Computed values

triclinic Al6Ca10Si13N30 [P1] / r2SCAN meta-GGA / calculated band-gap energy: 2.18 eV
orthorhombic intermetallic Ta2AuZn [Cmm2] / r2SCAN meta-GGA / CIE L*: 80 / CIELAB a*: 1 / b* value: 4 / C* (CIELAB color): 5
Tm5NiPb3 [P63/mcm] / r2SCAN meta-GGA / real part of the dielectric function at 633 nm: 2.3 / Im(ε) at 633 nm: 18
tetragonal intermetallic CrRh6Ir [P4/mmm] / r2SCAN meta-GGA / largest spin magnetic moment in an atom-centered sphere: 2.78 μB
monoclinic intermetallic CoAg4Al3 [Pm], with the lattice vectors of CoAg4Cu3 / r2SCAN meta-GGA / net magnetization: 0.00 Bohr magnetons per atom
hexagonal intermetallic Zr3NiPt2Al3 [P-62m] / r2SCAN meta-GGA / C11: 261 GPa / C12: 93.5 GPa / C13: 130 GPa / C33: 219 GPa / C44: 100 GPa
tetragonal ZrSrO3, Li_Sr defect, growth conditions most conducive to defect formation / r²SCAN with HSE06 band edges (remark: further charges may be stable; The perfect crystal gains by a distortion that a defect or a carrier set off in another calculation, so it is probably unstable at 0 K, and these numbers are for the undistorted form) / formation energy at the VBM for charge state +1: 1.33 eV / formation energy at the VBM for charge state 0: 2.03 eV / formation energy at the VBM for charge state -1: 3.06 eV
As2Te3(001) [C2/m]/La2GeI2(0001) [R-3m] / r²SCAN+rVV10 / work of separation: 0.220 J/m^2 / minimum distance across the interface d_min: 3.64 Å / interface dipole Δ: -0.00761 eV
orthorhombic perovskite GaLaO3 / HSE06 hybrid DFT / calculated minimum direct band gap: 5.56 eV / ρ: 7.23 g/cc / decomposition energy (negative if stable): 14 meV/atom [experimental value: band gap 4.4 eV (orthorhombic perovskite), density 7.208 g/cm³ (perovskite, from unit-cell volume)]
amorphous Si70Al15Sr15 oxide / r²SCAN+rVV10 (remark: a learned potential made the glass; this method failed its lab check; its conductivities tend to be low) / thermal conductivity at 600 K from Allen-Feldman theory: 0.994 W/mK
Mg2Cu3S4Te [R3m] / r2SCAN meta-GGA / softest optical mode frequency at q = 0 (negative if unstable): 17.47 cm-1
scheelite NbLaO4, Zr_La defect / r²SCAN with HSE06 band edges (remark: further charges may be stable) / number of unpaired electrons (q = +1): 0.00 / number of unpaired electrons (q = 0): 1
BN(0001) [P63/mmc]/Te4O9(0001) [R-3] interface / r²SCAN+rVV10 with HSE06 band edges / VBO (BN relative to Te4O9): 0.23 eV / CBO (BN relative to Te4O9): 2.12 eV
tetragonal intermetallic ScNiIrGa [I-4m2] / r2SCAN meta-GGA / 3d orbital population per Sc atom (occupied states): 2.0 / occupied Sc 3d band centre relative to E_F: -2.88 eV / 3d orbital population per Ni atom (occupied states): 8.9 / occupied Ni 3d band centre relative to E_F: -2.07 eV / 5d orbital population per Ir atom (occupied states): 8.1 / occupied Ir 5d band centre relative to E_F: -3.03 eV
RbLaS2(10-14) [R-3m] with an Ag(111) [Fm-3m] overlayer, coincidence cell 2 / r²SCAN+rVV10 with HSE06 band edges (remark: this method failed a lab check: a barrier's change between two metals on one substrate) / n-type barrier height: 0.975 eV / p-type barrier height: 2.45 eV
triclinic FeSb2F12 [P-1] / r²SCAN+U+rVV10 / C44: 14.9 GPa / C55: 21.5 GPa / C66: 12.7 GPa / C14: -2.1 GPa / C15: -1.5 GPa / C16: 2.2 GPa
orthorhombic intermetallic YIrAl4 [Cmcm] / r2SCAN meta-GGA / minimum iridium–aluminum bond distance d_min: 2.41 Å / distance between nearest aluminum atoms: 2.64 Å / minimum yttrium–aluminum bond distance d_min: 3.00 Å
hexagonal RbH (rubidium hydride) [P63/mmc] / r2SCAN meta-GGA / B_0: 12 GPa [experimental value: RbH (Fm-3m): bulk modulus 10 GPa (powder, high-pressure X-ray diffraction)]
ZrSe2(0001) [P-3m1]/MoS2(0001) [P63/mmc] / r²SCAN+rVV10 / work of separation: 0.30 J/m^2 / minimum distance across the interface d_min: 3.41 Å / interface dipole Δ: 0.07 eV
Hf2TaB6 [P6/mmm] / r2SCAN meta-GGA / modulus of elasticity in shear: 236 GPa / elastic modulus: 550 GPa / Poisson ratio: 0.17 / ρ: 11.6 g/cc / K: 274 GPa / elastic anisotropy (universal index): 0.21
rhombohedral Zn2Hg3S4Te [R3m], with the lattice vectors of Cd3Zn2S4Te / HISS / calculated direct band gap: 0.873 eV
NiSiS3 [C2/m], on the lattice of PdSiS3 / r²SCAN+rVV10 / softest optical mode frequency at q = 0 (negative if unstable): 45.07 cm-1
SrGeSeO6 [P312], at 600 K / r2SCAN meta-GGA / median mean free path of heat carriers: 14 nm / median velocity of the phonons responsible for heat conduction: 3.4 km s⁻¹ / median lifetime of the phonons responsible for heat conduction: 4.5 ps
tetragonal intermetallic OsAl2 [I4/mmm] / r²SCAN shifted to the HSE06 gap / calculated onset energy in excess of the band gap E_g: 1.12 eV / direct absorption edge (α = 10 μm⁻¹): 2.59 eV / direct contribution to the absorption coefficient at 589 nm: 0.93 per μm / ideal PCE at 0.5 μm absorber thickness (direct transitions only): 7.4 %